Compound	Space group	System	Theory	Remark	Result	experiment
Cs4Mn3InCl12 (cesium manganese indium chloride)	Im-3m, No. 229	-	r2SCAN+U+rVV10	-	shortest Mn–Cl distance 2.47 angstrom; shortest In–Cl distance 2.69 angstrom; shortest Cs–Cl distance 3.65 angstrom	-
La2NiCoO6 (lanthanum nickel cobalt oxide)	R-3, No. 148	at a temperature of 600 K	r2SCAN+U	-	force from third-order IFCs as % of that from second-order IFCs at classical thermal displacements 22; % of heat-carrying phonon scattering from 4ph processes 19; percent of lattice heat conduction due to interband phonon tunneling 33	-
Sr2Au6In	P-3m1	-	r²SCAN	-	plasma frequency ωp 4.81 eV; rms electron group velocity at EF 7.95 ×10⁵ m/s; ρ·λ 18.3 ×10⁻¹⁶ Ω m²; minimum plasma energy ħω_p 3.57 eV; ωp,max 5.32 eV; ρλ along the most favorable axis 15.5 ×10⁻¹⁶ Ω m²	-
PdSnSe4	C2/m	electrons	HSE06 + spin-orbit coupling	-	thermoelectric power at 600 K and a carrier density of 1e+18 cm⁻³ -53 μV K⁻¹; thermoelectric power at 600 K and a carrier density of 1e+19 cm⁻³ -392 μV K⁻¹; thermoelectric power at 600 K and a carrier density of 1e+20 cm⁻³ -283 μV K⁻¹; thermoelectric power at 600 K and a carrier density of 1e+21 cm⁻³ -128 μV K⁻¹	-
ZrCuGeAs	P4/nmm	-	r²SCAN	-	electron-phonon interaction constant λel-ph 0.15; relative contribution of the three lowest phonon branches to λ 8 %; superconducting transition temperature 0.00 K; Tc (anisotropic) 0.00 K; γ (with electron-phonon mass enhancement) 1.3 mJ/(K² mol of formula units); total DOS at the Fermi level (both spins) 0.12 per eV per atom	-
GaN with an a-Al0.8Sc0.2O1.5 overlayer	-	-	r2SCAN with hybrid band edges	a learned potential made the glass; this method failed a lab check: barrier for electrons	CBO (Al0.8Sc0.2O1.5 − GaN) 2.713 eV	-
Al4TeSeS2	R3m	at 4 GPa	r2SCAN+D3(BJ)	-	softest optical mode frequency at q = 0 (negative if unstable) 35.76 cm^-1	-
Bi1 Ge1 Rb2 Sb1 Sn1	Cm, No. 8	-	PBEsol	-	GH 13.48 GPa; VRH-averaged elastic modulus E 34.00 GPa; frequency of the highest optical mode at Γ in the computed cell 192.9 cm^-1; energy relative to the composition-weighted average of Rb2Sn2SbBi and Rb2Ge2SbBi in their P3m1 forms 6.677 meV/atom; Poisson's ratio (Hill) 0.261; polycrystalline P-wave velocity 2.821 km s⁻¹	-
SrInB2O6	R-3	Pb substituting for In, 1 in 4	PBEsol	-	density of states N(E) averaged over approximately EF ± 0.4 eV 0.426 states/eV per atom	-
B1 lanthanum antimonide	-	-	r2SCAN+rVV10	-	modulus of rigidity 33.7 GPa; E-modulus 84.6 GPa; ν 0.25; D_calc 6.21 g cm⁻³; incompressibility K 57.4 GPa; AU 1.4	bulk modulus = 71.5 GPa (powder, high-pressure X-ray diffraction)
LiCuO2	P21/c	-	r2SCAN+U	-	heat of formation -1.26 eV atom⁻¹	-
C7H19CoN12	P-1	-	r2SCAN+rVV10	-	shortest N–H distance 1.02 angstrom; shortest C–H distance 1.09 angstrom; NN N–N separation 1.15 angstrom; shortest C–N distance 1.47 angstrom; shortest Co–N distance 1.94 angstrom	-
In2 Lu6 O1 S11	P1, No. 1	-	PBEsol	-	direction-averaged hole mass mh (harmonic mean) 1.804 m_0; energy relative to the composition-weighted average of Lu3InO6 and Lu3InS6 in their R-3 forms 30.99 meV/atom	-
C8H12I2	C2/c, No. 15	-	HSE06	-	computed direct band gap 4.20 eV; computed fundamental gap including spin–orbit effects 4.01 eV; computed smallest same-k valence-to-conduction gap with SOC 4.10 eV	-
defect chalcopyrite mercury gallium telluride	-	-	HSE06	-	computed band gap 1.53 eV	-
Na2MnTe2 (sodium manganese telluride)	Ibam, No. 72	-	HSE06	-	computed direct band gap 3.02 eV; computed fundamental gap including spin–orbit effects 2.77 eV	-
Nb3 O14 P1 Sr4	P1, No. 1	-	HSE06	-	computed direct band gap 4.23 eV; computed fundamental gap including spin–orbit effects 3.56 eV	-
AgGaSiS4	I-4	-	r²SCAN	-	average frequency weighted by the Ag partial VDOS 73 cm^-1; average frequency weighted by the Ga partial VDOS 179 cm^-1; average frequency weighted by the Si partial VDOS 388 cm^-1; average frequency weighted by the S partial VDOS 264 cm^-1	-
Fr2MnCl6 (francium manganese chloride)	Fm-3m, No. 225	-	MGGAC	-	net spin moment 0.33 Bohr magnetons per atom	-
Y-Pd compound YPd2	Cmcm, No. 63	-	r²SCAN	-	average Bader volume of Y 14.2 Å^3; average Bader volume of Pd 21.1 Å^3	-
boron subarsenide (B6As)	-	-	r²SCAN	-	hole polaron binding energy (Fröhlich model) 4 meV; electron Fröhlich polaron binding energy 3 meV	-
ScIn(BO3)2	R-3	-	r2SCAN + spin-orbit coupling	-	spin splitting of the valence band 0.00 meV; spin-splitting parameter α of the valence band 0.00 eV Å; energy separation of the spin-split conduction bands 0.00 meV; spin-splitting strength α in the conduction band 0.00 eV Å	-
Zr3AuGa	Pmc21	-	r²SCAN	-	D_calc 8.73 g cm⁻³; energy above the convex hull of competing phases 61 meV/atom; energy of cohesion 5.17 eV atom⁻¹; total DOS at the Fermi energy 0.89 per eV per atom	-
Zr-Ag-In-Sn compound ZrAgInSn	Pmmm, No. 47	-	r²SCAN	-	elastic stiffness constant C11 155 GPa; elastic stiffness constant C12 73.5 GPa; elastic stiffness constant C13 64.6 GPa; elastic stiffness constant C22 145 GPa; elastic stiffness constant C23 72.9 GPa; elastic stiffness constant C33 134 GPa	-
Fe-Ir compound FeIr2	P-3m1, No. 164	-	r2SCAN + spin-orbit coupling	-	orbital magnetic moment of iron with spins along c 0.078 Bohr magnetons	-
Ag1 Cu1 Sn1 Te4 Zn1	I-4, No. 82	v_Zn, in the growth environment that most promotes this defect	r2SCAN+rVV10 with HSE06 band edges	further charges may be stable	formation energy with the Fermi level at midgap 0.85 eV	-
LuPbH (lutetium lead hydride)	P-6m2, No. 187	-	r²SCAN	-	ρλ product along the least favorable axis 76.5 ×10⁻¹⁶ Ω m²	-
Ag4PdF7 (silver palladium fluoride)	P1, No. 1	-	r²SCAN	-	elastic stiffness constant C44 14.1 GPa; elastic stiffness constant C55 10.2 GPa; elastic stiffness constant C66 12.8 GPa; elastic stiffness constant C14 2.3 GPa; elastic stiffness constant C15 2.3 GPa; elastic stiffness constant C16 4.7 GPa	-
Pt2AuB (platinum gold boride)	R-3m, No. 166	-	r²SCAN	-	absorptive part of the interband relative permittivity at 0.5 eV 2.6; absorptive part of the interband relative permittivity at 0.75 eV 2.7; absorptive part of the interband relative permittivity at 1 eV 14; absorptive part of the interband relative permittivity at 1.25 eV 43; absorptive part of the interband relative permittivity at 1.5 eV 39; absorptive part of the interband relative permittivity at 2 eV 23	-
O12 Sc2 Se4 Sr1	P-1, No. 2	Sc_Sr	r2SCAN with HSE06 band edges	-	transition level (-1/+1) above Ev 3.14 eV; transition level (-1/+1) below Ec 2.49 eV	-
KF·2H2O	Pmc21	K vacancy	r2SCAN+rVV10 with HSE06 band edges	further charges may be stable	no-phonon line energy for electron trapping by the defect in charge state 0 4.39 eV; relaxation energy for electron capture in charge state 0 1.89 eV; average phonon energy for electron capture in charge state 0 201 meV; classical ΔEb for nonradiative electron capture at charge 0 0.82 eV; emission maximum assuming radiative electron capture by a center of charge 0 2.50 eV; luminescence band width at 300 K for capture of an electron by the defect with charge 0 1.45 eV	-
Y-Pt-Ga compound YPtGa2	Cmcm, No. 63	-	r²SCAN	-	number of 4d electrons per yttrium atom in filled states 2.1; barycentre of the filled part of the Y 4d band referenced to the Fermi energy -2.73 eV; number of 5d electrons per platinum atom in filled states 8.9; barycentre of the filled part of the Pt 5d band referenced to the Fermi energy -3.71 eV; number of 4s electrons per gallium atom in filled states 1.1; barycentre of the filled part of the Ga 4s band referenced to the Fermi energy -6.86 eV	-